Cu4Zr2Te5S (Cm, #8) was studied in SCAN+rVV10, where its theoretical smallest direct gap equals 0.350 eV.

Within evGW0@PBEsol, LiNCO (R-3) is found to have a theoretical smallest direct gap of 8.621 eV.

Within GW (G0W0@r2SCAN), aluminum niobate (AlNbO4) (P2_12_12, #18) (biaxial ε_∥ = +0.5%, (100) plane) is found to have a theoretical smallest direct gap of 4.192 eV.

In the lab, WS2 (3R, R3m) at ambient pressure shows a smallest direct gap of 2.06 eV (77 K, A exciton transition energy, exciton binding not added). Within HSEsol, 3R-tungsten disulfide (at 2 gigapascals) is found to have a theoretical smallest direct gap of 2.375 eV.

Experimentally, Ba2BiNbO6 (double perovskite, R-3) has a smallest direct gap of 3.24 eV (film, UV-vis transmission and reflection). Within WC, Ba2BiNbO6 (R-3, #148) is found to have a theoretical smallest direct gap of 2.131 eV.

Within HSE06, PbCdF4 (P4/mmm) (at 15 GPa) is found to have a theoretical smallest direct gap of 5.373 eV.

Within HSE06, Sr2TeSe2 (I4/mmm, #139) (at 3 gigapascals) is found to have a theoretical smallest direct gap of 2.401 eV and a hole mass (harmonic mean over directions) of 0.503 m_e.

BaRuNiO6 (P312, #149) was studied in r2SCAN, where its theoretical smallest direct gap equals 0.400 eV.

Within PBEsol, CsYCdCl6 (P312, #149) (keeping the CsScCdCl6 lattice) is found to have a theoretical smallest direct gap of 4.285 eV.

Experiment gives unstrained ZrS3 (ZrSe3 type, P21/m) a smallest direct gap of 2.57 eV (single crystal, E perpendicular to b, optical absorption). Within rev-vdW-DF2, ZrS3 (P21/m) (-2.25% uniaxial strain along [001]) is found to have a theoretical smallest direct gap of 1.181 eV.

Within HISS, the Cs2Tl3Cl5(100) surface (C2/m, #12) (film 13.3 angstroms in thickness) is found to have a theoretical smallest direct gap of 4.341 eV.

MgCdO2 (R3m, #160) (at 8 gigapascals) was studied in SOGGA, where its theoretical smallest direct gap equals 0.687 eV.

Within SOGGA11-X, YAgO2 (P6_3/mmc, #194) (at 16 gigapascals) is found to have a theoretical smallest direct gap of 6.307 eV.

Measurements on unstrained ZrO2 (monoclinic, P21/c) find a smallest direct gap of 5.3 eV (electron energy loss spectroscopy). monoclinic ZrO2 (P21/c) (-2.4% uniaxial strain along [010]) was studied in GW (G0W0@HSE06), where its theoretical smallest direct gap equals 5.918 eV.

Within B3PW91, hexagonal lanthanum oxysulfide (biaxial ε_∥ = +3%, (0001) plane) is found to have a theoretical smallest direct gap of 5.078 eV.

Within HSE06, InAlSb2 (R3m) is found to have a theoretical smallest direct gap of 1.066 eV.

InGaS2 (P3m1, #156) was studied in r2SCAN+D3(BJ), where its theoretical smallest direct gap equals 1.487 eV.

Within HSE12s, Y2Sc2AlN5 (C2/m, #12) is found to have a theoretical smallest direct gap of 2.367 eV.

Sr2TaNO3 (Immm, #71) was studied in HSE06, where its theoretical smallest direct gap equals 1.791 eV.

HfSeH2 (Pmn2_1, #31) (-1% axial strain in the [100] direction) was studied in r2SCAN, where its theoretical smallest direct gap equals 0.556 eV.

Within GLLB-SC, Li2HgGeS2Se2 (Fmm2, #42) (biaxial ε_∥ = -1%, (001) plane) is found to have a theoretical smallest direct gap of 2.374 eV.

Al4SbP3 (P2_1, #4) was studied in HISS, where its theoretical smallest direct gap equals 1.501 eV.

YInAl2N4 (C2/m, #12) was studied in DD-r2SCANH, where its theoretical smallest direct gap equals 3.287 eV.

Within DD-RSH-CAM, AuInS2 (P42/m) is found to have a theoretical smallest direct gap of 4.804 eV.